First-principles data

## KGdSe4 [P4/nbm]
HSE06 hybrid DFT results
calculated energy gap: 1.31 eV

## Tl₂UI₄F₂ [#12]
HSE06 hybrid DFT results
calculated energy gap: 3.16 eV

## NbNO [#12]
HSE06@PBE results
calculated energy gap: 2.94 eV
expt.: NbNO (P21/c): band gap 2.1 eV (film)

## Zr₄Cd₂O [#12]
r2SCAN meta-GGA results
calculated energy gap: 0.00 eV

## Rb₂Zn₃SiP₄ [#21]
r2SCAN meta-GGA results
calculated energy gap: 0.88 eV

## Sr₂Si₃O₈ [#14]
r2SCAN meta-GGA results
calculated energy gap: 5.22 eV

## Ca₂MnS₃ [#164]
HSE06 hybrid DFT results
remark: not the ground state
calculated energy gap: 2.31 eV

## CdTe
MN15 results
calculated energy gap: 2.41 eV
expt.: band gap 1.47 eV (direct)

## Mg₂Zn₂SnPbO₈ [#12]
DFT-LDA results
calculated energy gap: 1.35 eV

## KAgNi₂F₆ [#123]
HSE06 hybrid DFT results
calculated energy gap: 4.77 eV

## Ag₂CuSbSe₄ [#121]
PBEsol+D3 results
calculated energy gap: 0.00 eV

## schafarzikite (FeSb₂O₄)
HSE06, corrected for spin-orbit coupling results
calculated energy gap: 2.04 eV

## C5H5FBrN [P21/m]
rVV10 results
calculated energy gap: 2.28 eV

## bcc SF₆
HSE06 hybrid DFT results
calculated energy gap: 8.58 eV

## Hf₂Zr₂RuRh₃ [#38], 1/1 superlattice
HSE06 hybrid DFT results
calculated energy gap: 0.00 eV

## Ru₂AlP [#4]
HSE06 hybrid DFT results
calculated energy gap: 0.46 eV

## CsAuHgTeSe [#39], 1/1 superlattice
HSE06 hybrid DFT results
calculated energy gap: 1.89 eV

## Ta₈Rh, (110) slab, roughly 14 Å in thickness, outermost Ta sites occupied by Nb
HSE06 hybrid DFT results
calculated energy gap: 0.00 eV

## MnAl₃₀GeO₄₈ [#1]
HSE06 hybrid DFT results
calculated energy gap: 4.26 eV

## MgGeO₃ ilmenite
LDA (VWN) results
calculated energy gap: 4.09 eV
expt.: MgGeO3 (Pbca): optical gap 5.68 eV (polycrystal, 295 K, diffuse reflectance)

## CdHg₄Se₃STe [#20], (010) plane strained biaxially by +2%
PBEsol+D3(BJ) results
calculated energy gap: 0.00 eV

## Ti₂ZnIn [#123]
HSEsol results
calculated energy gap: 0.00 eV

## MgSc₂GaTiN₅ [#156]
HSE06 hybrid DFT results
calculated energy gap: 1.72 eV

## LiYZn₂S₄ [#164]
HSE06 hybrid DFT results
calculated energy gap: 2.91 eV

## KZnSbTe₃ [#11]
r2SCAN+rVV10 results
calculated energy gap: 1.33 eV

## KNa₅Br₆ [#12]
r2SCAN+rVV10 results
calculated energy gap: 4.90 eV

## CsInTe₂ [#15]
HSE06 hybrid DFT results
calculated energy gap: 2.31 eV
expt.: CsInTe2 (I4/mcm): band gap 2.16 eV

## Li₂AgPuBr₈ [#2]
HSE06 hybrid DFT results
calculated energy gap: 0.88 eV

## Al2Tl2TeSe3 [P3m1]
HSEsol results
calculated energy gap: 0.00 eV

## In₄C₄PH₁₂ClF₁₂ [#216]
HSE06 hybrid DFT results
calculated energy gap: 0.50 eV

## ordered BeTe₀.₅Se₀.₅ [#115]
r2SCAN meta-GGA results
calculated energy gap: 2.29 eV

## Sr₃(SH)₄S [#164]
HSE06 hybrid DFT results
calculated energy gap: 4.13 eV